[DFT-PBE] Cs4HfSe4 (space group P42/nmc), non-spin-polarized: enthalpy of formation = -1.33 eV atom⁻¹
[r²SCAN+rVV10] SbICl2 (space group P21/m): atomic volume = 32.4 Å³ per atom
[DFT-PBEsol] ZrVC2 (space group R3m): softest optical mode frequency at q = 0 (negative if unstable) = 139.5 1/cm
[HSEsol] PbSnS2 (space group R-3m): calculated band gap = 0.00 eV; vs experimental value: PbSnS2 (Pnma): optical gap 1.05 eV
[r²SCAN+rVV10] BiInTe3 (space group C2/m): total magnetic moment per atom = 0.00 μ_B/atom
[DFT-PBEsol] VW2SiGe5 (space group Cm): mean density of states in a window of roughly ±0.4 eV centred on EF = 0.325 states/eV per atom, formation energy referenced to the C2/m phases of VW2Si6 and VW2Ge6 = 11.96 meV atom⁻¹
[DFT-HSE06] TiV2CN2 (space group P-6m2), lattice parameters set to TiW2CN2 values: calculated band gap = 0.00 eV
[r²SCAN+D3(BJ)] GaAlO3 (space group R3m), (0001) biaxial strain, ε = +1%: atomic volume = 9.8 Å³ per atom
[DFT-r2SCAN] NiPS3 (space group C2/m): volumetric mass density = 3.17 g/cm³, formation energy with respect to competing phases = -67 meV atom⁻¹, cohesive energy (E_coh) = 3.80 eV atom⁻¹
[DFT-r2SCAN] ScRhV2O8 (space group C2/m): total magnetic moment per atom = 0.00 μ_B/atom
[PET-MAD-S 1.6 (machine-learned potential)] fluorite-type LaH2 (space group Fm-3m), -0.5% biaxial strain in the (001) plane: softest optical mode frequency at q = 0 (negative if unstable) = 807.7 1/cm
[DFT-r2SCAN] TaMoO4 (space group I41md): total magnetic moment per atom = 0.00 μ_B/atom
[PBE+D3] GaPO4 (110) (space group C2221), 9.9 Å thick film: calculated band gap = 3.96 eV; vs experimental value: bulk GaPO4 (P3121): band gap 7.1 eV
[r²SCAN+rVV10 with independent particles and HSE06's gap, at 589 nm] Mg6Al6Ge4S19 (space group Pm), gap: HSE06, wavelength: 589, thickness: 500: refractive index at 589 nm (for photon energies below the direct gap) = 2.47, Δn at 589 nm (for hν < direct Eg) = 0.073
[MACE-MPA-0 (machine-learned potential)] ordered Ge0.75Sn0.25 (space group P3m1), neutral Sn_i defect, 32-atom host supercell, Ge-rich regime: formation energy = 0.90 eV
[DFT-r2SCAN] Ca2MgNi3N3 (space group Amm2) (remark: the magnetic order is undecided): total magnetic moment per atom = 0.10 μ_B/atom